DFT results

BaMg<sub>2</sub>AgGe (I4mm, no. 107) by r2SCAN -> barium 5p occupation number per atom 6.0, barium 5p band centre (filled states only, Fermi level at zero) -13.72 eV, silver 4d occupation number per atom 9.9, silver 4d band centre (filled states only, Fermi level at zero) -5.06 eV, germanium 4s occupation number per atom 1.8, germanium 4s band centre (filled states only, Fermi level at zero) -8.07 eV
pyrite-type titania (Pa-3, no. 205) by r2SCAN -> volume per atom 9.6 A^3/atom; vs lab value: TiO2 (P42/mnm): volume 10.40 Å³/atom (diffraction)
2H-tungsten disulphide, defect pair of O incorporated on the S sublattice and a H interstitial defect by HSE06 -> (+/0) thermodynamic transition level above the valence band edge 1.22 eV, (+/0) thermodynamic transition level below the conduction band edge 0.29 eV
Y<sub>3</sub>FeO<sub>6</sub> (Cmc2<sub>1</sub>, no. 36) by r2SCAN+U -> upper-bound estimate of the polarization reversal barrier E<sub>b</sub> 190 meV/atom, polar well depth ΔE per atom (upper bound) 190 meV/atom, upper bound on the ideal switching field 140 MV/cm, nonpolar reference energy per atom above the polar state 190 meV/atom